DFT results

| Formula | Symmetry | Case | lab value | Theory | Result |
|---|---|---|---|---|---|
| LuBi2O4Br | P4/mmm | - | - | r2SCAN meta-GGA | percent change of axes for 1 percent of volume (a) 0.17; percent change of axes for 1 percent of volume (c) 0.66 |
| tetragonal NaHgSbTe₄ | No. 82 | - | - | DFT-LDA | energy of formation -0.06 eV/atom |
| monoclinic GeSi₂C₃ | No. 8 | ε_biax = -1% in the (001) plane | - | HSE06 hybrid DFT | theoretical band gap 0.92 eV |
| monoclinic ordered Ge₀.₄₃₇₅Si₀.₅₆₂₅ | No. 6 | - | - | r2SCAN meta-GGA | highest polar longitudinal frequency 492 cm-1 |
| Ni2Si | P-62m | - | - | HSE06 hybrid DFT | density of states within about 0.2 eV of the Fermi level 0.201 states/eV per atom |
| hexagonal NaHg₂O₂I | No. 180 | hole carriers | - | r²SCAN + spin-orbit coupling | highest power factor over relaxation time (300 K) 17 ×10¹⁰ W/(m K² s); highest power factor over relaxation time (600 K) 27 ×10¹⁰ W/(m K² s); highest power factor over relaxation time (900 K) 37 ×10¹⁰ W/(m K² s) |
| orthorhombic La₂IrGe₃ | No. 25 | - | - | r2SCAN meta-GGA | unscreened plasma energy of free electrons 2.51 eV; least unscreened plasma energy over polarisations 1.89 eV; lowest plasmon 13.84 eV; sunlight absorbed by an opaque piece 48 %; daylight through a 10 nm film 25 %; width of hyperbolic range 0.00 eV |
| tetragonal ordered Mg₀.₂₅Zn₀.₇₅Au | No. 123 | - | - | r2SCAN meta-GGA | colour CIELAB (L*) 88; colour CIELAB (a*) 2; colour CIELAB (b*) -6; colour CIELAB (C*) 6 |
| cubic potassium auride | No. 225 | - | - | r²SCAN+rVV10 | volume 35.3 Å³/atom |
| monoclinic C₁₂H₁₄Cl₂ | No. 14 | - | - | r²SCAN+rVV10 | energy above hull 140 meV/atom; cohesive energy 4.65 eV/atom; density 1.49 g/cm³ |
| monoclinic RbGd(SO₄)₂·H₂O | No. 14 | - | - | r2SCAN meta-GGA | hole mass (along b) 25 m_e; hole mass (at 7° from [101]) 27 m_e; hole mass (at 8° from [10−1]) 49 m_e |
| monoclinic RbB₃N₂H₁₂ | No. 14 | - | volume = 9.68 Å³/atom (298 K, diffraction) | r2SCAN meta-GGA | volume 9.4 Å³/atom |